For Xe, the ionization energy is 12.13 eV. The element Tl has an ionization energy of 6.11 eV. The measured ionization energy of Cf is 6.28 eV. Bi has an ionization energy of 7.29 eV. For Np, the ionization energy is 6.27 eV. What is the ionization energy of Sb? It is 8.61 eV.